crystal & symmetry & case & experiment & theory & remark & result \\
\hline
amorphous Y2O3 & - & Si on O's site & - & DFT-HSE06 & this method missed its lab check; a learned potential made the glass & σ[ε$_{vert}$(+1→+2) − E$_{VBM}$] over sites 0.24 eV; σ[ε$_{vert}$(+1→0) − E$_{VBM}$] over sites 0.25 eV; σ[ε$_{vert}$(0→+1) − E$_{VBM}$] over sites 0.36 eV; σ[ε$_{vert}$(-1→0) − E$_{VBM}$] over sites 0.26 eV; σ[ε$_{vert}$(-1→-2) − E$_{VBM}$] over sites 0.21 eV; σ[ε$_{vert}$(-2→-1) − E$_{VBM}$] over sites 0.35 eV \\
B$_7$TaY$_3$ & #63 & - & - & DFT-r2SCAN & - & bare intraband plasma frequency ħω_p 2.47 eV; lowest unscreened intraband plasma energy over electric-field directions 1.75 eV; lowest-energy plasmon 18.47 eV; solar absorptance at zero transmittance 53 %; VLT (10 nm film) 36 %; spectral width of the indefinite-permittivity range 0.00 eV \\
Ge$_2$SSe & #26 & - & - & DFT-r2SCAN & - & average volume per atom 23.4 Å³/atom \\
Ag$_{13}$Pd$_3$ & #38 & Au$_{\mathrm{Ag}}$ (site 4 of 7), 1 in 26 & - & BEEF-vdW & doubtful: it includes the strain energy of another functional's geometry & substitutional energy -0.15 eV \\
Al$_7$Sr$_2$Zn & #115 & - & - & DFT-r2SCAN & - & interband ε$_2$ averaged over 800–2500 nm 26 \\
glassy SiAlON (25.7 at.% Si, 15.7 at.% Al, 25.8 at.% O and 32.8 at.% N) & - & - & - & r²SCAN with HSE06's shift & a learned potential made the glass & calculated band gap energy by the Tauc method 4.817 eV; n(633 nm) 1.855 \\
MgV2O4 & P-1 & - & MgV2O4 (Fd-3m): Néel temperature = 45 K; MgV2O4 (spinel, Fd-3m): Curie-Weiss temperature = -600 K & DFT-r2SCAN & - & Néel point 150 K; magnetic ordering temperature in the mean-field approximation 433 K; Weiss temperature -237 K; magnon bandwidth 148 meV; maximum spin-wave velocity 42 km/s \\
AlI$_4$Na & #62 & Te$_{\mathrm{I}}$ & - & the study of a defect (r²SCAN+rVV10, along one configuration coordinate) & - & HR factor of the defect 48.8 \\
K2Ag4Se3 & C2/m & - & - & DFT-r2SCAN & - & distance to the convex hull 0.0 meV per atom; atomisation energy per atom 2.94 eV/atom; volumetric mass density 5.49 g/cm^3 \\
ZrPd9Bi2 & P4/mmm & - & - & DFT-r2SCAN & - & DOS at E$_F$ 0.63 per eV per atom \\
H$_2$Hf$_2$Pd & #139 & - & - & DFT-r2SCAN & - & C$_{abs}$/V of a small sphere in water (400–700 nm) 22 μm²/μm³; C$_{abs}$/V of a small sphere in water (700–1350 nm) 8.6 μm²/μm³ \\
Cd$_3$Se$_3$TeZn & #6 & - & - & WC & doubtful: it includes the strain energy of another functional's geometry & formation energy from the elements -0.53 eV/atom \\
MnRu3Al2 & Cmmm & - & - & DFT-r2SCAN & - & spontaneous magnetization 0.36 T; spin polarization at the Fermi level 21 % \\
PrB2O4Cl & P-1 & - & - & DFT-r2SCAN & - & electron Fröhlich coupling constant 5.33; polaronic binding energy of a conduction electron 292 meV; hole Fröhlich coupling constant 7.82; ⟨ħω_LO⟩ 50 meV \\
orthorhombic GeS & - & +3% shear strain between [010] and [100] & - & rVV10 & - & frequency of the lowest Γ-point optical mode (negative values denote imaginary frequencies) 42.13 cm⁻¹ \\
AlN$_2$Sc & #12 & -1.5% biaxial strain in the (100) plane & - & DFT-HSE06 & - & calculated direct gap E$_g$,dir 2.329 eV \\
Cu$_2$Pd$_2$Sb & #166 & - & - & DFT-r2SCAN & - & C$_{abs}$/V of a small sphere in water (400–700 nm) 27 μm²/μm³; C$_{abs}$/V of a small sphere in water (700–1350 nm) 4.7 μm²/μm³ \\
BaSr3Zr4O12 & Pm & - & - & DFT-r2SCAN & - & 11 component of the elastic stiffness tensor in Voigt notation 271 GPa; 12 component of the elastic stiffness tensor in Voigt notation 105 GPa; 13 component of the elastic stiffness tensor in Voigt notation 107 GPa; 22 component of the elastic stiffness tensor in Voigt notation 278 GPa; 23 component of the elastic stiffness tensor in Voigt notation 90.3 GPa; 33 component of the elastic stiffness tensor in Voigt notation 272 GPa \\
NbVW$_2$ & #216 & - & - & DFT-r2SCAN & - & number of 4d electrons per niobium atom in filled states 4.4; occupied Nb 4d band center relative to the Fermi level -2.12 eV; number of 3d electrons per vanadium atom in filled states 3.9; occupied V 3d band center relative to the Fermi level -1.34 eV; number of 5d electrons per tungsten atom in filled states 5.0; occupied W 5d band center relative to the Fermi level -2.30 eV \\
ILi$_2$RbTe & #107 & - & - & r²SCAN+rVV10 & - & average volume per atom 31.3 Å³/atom \\
LiTlTiO3 & Cmcm & - & - & DFT-r2SCAN & - & distance to the convex hull 67 meV per atom; atomisation energy per atom 5.22 eV/atom; volumetric mass density 6.49 g/cm^3; energy of formation including the spin-orbit interaction -2.380 eV/atom \\
C$_{11}$H$_{13}$ON$_4$Cl & #1 & - & - & r²SCAN+rVV10 & - & number of 2p electrons per carbon atom in filled states 2.8; C 2p-band center vs. VBM (occupied states) -5.01 eV; number of 1s electrons per hydrogen atom in filled states 0.7; H 1s-band center vs. VBM (occupied states) -5.62 eV; number of 2p electrons per oxygen atom in filled states 4.8; O 2p-band center vs. VBM (occupied states) -3.23 eV \\
Al$_2$GeHgI$_8$ & #12 & - & - & r²SCAN+rVV10 & - & average QTAIM atomic volume of Hg 46.5 Å3; average QTAIM atomic volume of Al 7.0 Å3; average QTAIM atomic volume of Ge 19.9 Å3; average QTAIM atomic volume of I 49.5 Å3 \\
γ-AlTi & #123 & - & AlTi (tetragonal P4/mmm): a = 2.831, c = 4.067 Å (phase in multiphase Ta-doped Ti-Al alloy, XRD Rietveld refinement) & BEEF-vdW & - & lattice parameter a 2.819 Å; c-axis lattice parameter 4.071 Å \\
Mg$_6$O$_8$Ti & #225 & - & - & TM & - & formation energy from the elements -2.89 eV/atom \\
Al$_3$LiN$_4$Sr & #2 & - & density = 3.67 g/cm³ (Eu2+-activated phosphor) & DFT-r2SCAN & - & distance to the convex hull 0.0 meV per atom; atomisation energy per atom 5.07 eV/atom; volumetric mass density 3.72 g/cm^3 \\
UCu4Al8 & I4/mmm & - & - & rVV10 & - & density of states N(E) averaged over approximately E$_F$ ± 0.4 eV 0.622 states/eV per atom; electron spin polarization in an energy window around E$_F$ 42.97 %; highest spin moment of any atom 2.132 Bohr magnetons \\
AsCdP$_3$Si$_2$Zn & #1 & - & - & DFT-HSE06 & - & calculated energy gap 2.03 eV \\
pyrite IrO$_2$ & - & at 10 GPa & IrO2 (P42/mnm) at ambient pressure: volume = 10.68 Å³/atom (diffraction) & DFT-PBEsol & - & average volume per atom 9.3 Å³/atom \\
SiSn & #186 & -2% biaxial strain in the (0001) plane & - & DFT-r2SCAN & - & average volume per atom 26.4 Å³/atom \\
MgHf4GaC2 & P-6m2 & - & - & DFT-r2SCAN & - & imaginary part of the interband dielectric function at 3 eV 10; imaginary part of the interband dielectric function at 5 eV 7.9 \\
F$_5$Mn$_3$O & #12 & - & - & r²SCAN+U shifted to the HSE06 gap & - & zero-frequency electronic refractive index 1.97; high-frequency relative permittivity 3.87; refractive index n (λ = 589 nm) 1.87; birefringence in the long-wavelength limit 0.619; optical anisotropy Δn (589 nm) 1.128; direct absorption edge (α = 1 μm⁻¹) 1.80 eV \\